First-principles data

formula  space group  case  functional  remark  result  experimental value
BiNiUO$_{6}$  P$\bar{3}$, No. 147  -  r²SCAN+U  -  m$_{e}$* in the ab plane 3.7 mₑ; effective mass of electrons along the crystallographic c axis 1.8 mₑ  -
TiO$_{2}$  P6$_{3}$/mmc, No. 194  external pressure of 8 GPa  GGA-PBEsol  -  average volume per atom 22.5 Å3/atom  TiO2 (P42/mnm) at ambient pressure: volume 10.41 Å³/atom (diffraction)
SrAu$_{3}$In$_{3}$  Pmmn, No. 59  -  r²SCAN  -  Bader volume averaged over Sr sites 19.9 Å^3; Bader volume averaged over Au sites 26.9 Å^3; Bader volume averaged over In sites 21.2 Å^3  -
cubic perovskite KMgF$_{3}$  -  F vacancy, under the most favorable growth conditions for the defect  r²SCAN with HSE06 band edges  -  formation energy in the +1 charge state with the Fermi level at the valence band maximum -5.67 eV; formation energy in the 0 charge state with the Fermi level at the valence band maximum 1.30 eV; formation energy in the -1 charge state with the Fermi level at the valence band maximum 9.89 eV  -
MgScCu$_{4}$  F$\bar{4}$3m, No. 216  -2% uniaxial strain parallel to [111]  SevenNet-l3i5 (machine-learned potential)  -  lowest optical-branch frequency at the BZ center (negative for an imaginary mode) 89.75 cm-1  -
FeAl$_{5}$  Pmma, No. 51  -  r²SCAN  -  average volume per atom 15.1 Å3/atom  -
Ag$_{3}$VSe$_{3}$S  R3m, No. 160  -  r²SCAN+rVV10  -  incompressibility 25 GPa  -
Sr2BN2I  P21/m  -  r²SCAN  -  E_above_hull 0.0 meV per atom; energy of cohesion 4.93 eV/atom; theoretical density 3.91 g/cc; energy of formation including the spin-orbit interaction -1.489 eV/atom  Sr2BN2I (monoclinic): density 3.936 g/cm³ (calculated from X-ray cell)
MnSnTeO$_{6}$  P321, No. 150  -  r²SCAN+U  -  centroid of the Mn-projected phonon DOS 184 cm-1; centroid of the Sn-projected phonon DOS 207 cm-1; centroid of the Te-projected phonon DOS 261 cm-1; centroid of the O-projected phonon DOS 467 cm-1  -
CaCu$_{2}$Zn$_{5}$  Immm, No. 71  -  r²SCAN  -  unscreened plasma frequency 6.81 eV; Fermi-surface rms average of v$_{F}$ 8.83 ×10⁵ m/s; bulk resistivity × electron mean free path 9.80 ×10⁻¹⁶ Ω m²; minimum plasma frequency 6.45 eV; maximum plasma frequency 7.27 eV; ρλ product along the best axis 8.82 ×10⁻¹⁶ Ω m²  -
LiAlSe2  I-42d  -  r²SCAN+rVV10  -  shear modulus μ 20 GPa; elastic modulus (E) 51 GPa  -
MgZrRhAl  F$\bar{4}$3m, No. 216  -  r²SCAN shifted to the HSE06 gap  -  n(0) 4.38; ε$_{∞}$ 19.2; real part of the complex refractive index at 589 nm 5.87; direct absorption onset at α = 1 μm⁻¹ 1.62 eV; calculated energy difference ΔE (absorption onset minus band gap) 0.70 eV; direct absorption onset at α = 10 μm⁻¹ 1.70 eV  -
Ac4N2S3  Pnnm  -  r²SCAN+rVV10  -  E$_{f}$ -2.15 eV/atom  -
Y4SbTe2Se  P2/m  -  r²SCAN+rVV10  -  partial DOS of Y 4d states at E$_{F}$ per eV and Y atom 0.73; partial DOS of Sb 5s states at E$_{F}$ per eV and Sb atom 0.006; partial DOS of Sb 5p states at E$_{F}$ per eV and Sb atom 0.078; partial DOS of Te 5s states at E$_{F}$ per eV and Te atom 0.005; partial DOS of Te 5p states at E$_{F}$ per eV and Te atom 0.083; partial DOS of Se 4p states at E$_{F}$ per eV and Se atom 0.041  -
amorphous Zn28In25Sn25Hf22 oxide  -  -  r²SCAN+rVV10  a learned potential made the glass  density (d) 7.220 g/cc; elastic modulus (E) 115.866 GPa; average cation CN 5.544; average bond distance 2.091 angstrom; energy of formation from the elements -2.214 eV/atom  -
La$_{3}$RhAg$_{2}$In$_{3}$  P$\bar{6}$2m, No. 189  -  optPBE-vdW  -  density of states N(E) averaged over approximately E$_{F}$ ± 0.2 eV 0.966 states/eV per atom  -
CaCu$_{3}$O$_{4}$  Pm$\bar{3}$n, No. 223  (111) slab, Ca-terminated, with Cu$_{3}$O$_{4}$ beneath  r²SCAN  -  work function Φ 3.36 eV  -
K$_{3}$PbNp$_{3}$S$_{8}$  R$\bar{3}$m, No. 166  -  r²SCAN+rVV10  -  D(E$_{F}$) 0.29 per eV per atom  -
ZnVO$_{3}$  Cmcm, No. 63  -  GW (G0W0@r²SCAN)  -  calculated band-gap energy 3.07 eV  -
MgZnNI  Pnma, No. 62  300 K  r²SCAN  -  median MFP of heat-carrying phonons 12 nm; median v$_{g}$ of heat-carrying phonons 2.0 km s⁻¹; median relaxation time τ of the heat carriers 8.2 ps  -
Ni$_{2}$Cu$_{6}$Au  R$\bar{3}$m, No. 166  -  r²SCAN  -  real part of the relative permittivity at 633 nm -11; optical dielectric constant (imaginary part, 633 nm) 22  -
Zr$_{5}$P$_{2}$S$_{4}$  R$\bar{3}$m, No. 166  -  r²SCAN+rVV10  -  spectral reflectance R(λ) at 450 nm 40 %; spectral reflectance R(λ) at 550 nm 56 %; spectral reflectance R(λ) at 633 nm 63 %; spectral reflectance R(λ) at 650 nm 62 %  -
ordered Mg$_{0.5}$Cd$_{0.5}$O  R3m, No. 160  -  HLE17  -  calculated band-gap energy 1.86 eV  -
Ca$_{2}$Mg$_{3}$Ag  P6$_{3}$/mmc, No. 194  (10$\bar{1}$0) slab, 5.3 Å thin film  HSE  -  calculated band-gap energy 0.00 eV  -
La$_{3}$RhPt  P2$_{1}$/m, No. 11  -  r²SCAN  -  C$_{44}$ 22.9 GPa; C$_{55}$ 18.9 GPa; C$_{66}$ 12.1 GPa; C$_{15}$ -0.4 GPa; C$_{25}$ -3.5 GPa; C$_{35}$ 4.1 GPa  -
ZnGa$_{2}$Se$_{4}$  P$\bar{4}$2m, No. 111  -  PET-OMAD-S+D3(BJ) (machine-learned potential)  -  lowest optical-branch frequency at the BZ center (negative for an imaginary mode) 75.71 cm-1  -
CsCe2Te6  Amm2  -  r²SCAN+rVV10  -  D(E$_{F}$) 0.66 per eV per atom  -
Sc2Ru3Al2  C2/m  -  r²SCAN  -  unsigned quadrupole coupling constant (QCC) of Al 4.30 MHz; highest Al NQR frequency 1.28 MHz  -
PbZrO$_{4}$  I4$_{1}$/a, No. 88  (001) slab  r²SCAN  -  E$_{surf}$ 1.00 J/m^2  -
ordered HfIn$_{0.8}$Al$_{0.2}$  P4/mmm, No. 123  -  r²SCAN  -  incompressibility 108 GPa  -
Fe6IrSi  P4/mmm  -  r²SCAN  -  average partial charge on iron by Bader partitioning 0.25 e; average partial charge on iridium by Bader partitioning -1.17 e; average partial charge on silicon by Bader partitioning -0.31 e  -
In$_{0.3125}$Al$_{0.6875}$As$_{0.875}$Sb$_{0.125}$/In$_{0.4375}$Al$_{0.125}$Ga$_{0.4375}$As heterostructure grown on InP(110)  -  -  HSE06 + spin-orbit coupling  -  conduction band offset (In$_{0.4375}$Al$_{0.125}$Ga$_{0.4375}$As relative to In$_{0.3125}$Al$_{0.6875}$As$_{0.875}$Sb$_{0.125}$) -0.616 eV; valence band offset (In$_{0.3125}$Al$_{0.6875}$As$_{0.875}$Sb$_{0.125}$ relative to In$_{0.4375}$Al$_{0.125}$Ga$_{0.4375}$As) -0.084 eV; calculated energy gap of In$_{0.3125}$Al$_{0.6875}$As$_{0.875}$Sb$_{0.125}$ 1.514 eV; calculated energy gap of In$_{0.4375}$Al$_{0.125}$Ga$_{0.4375}$As 0.814 eV  -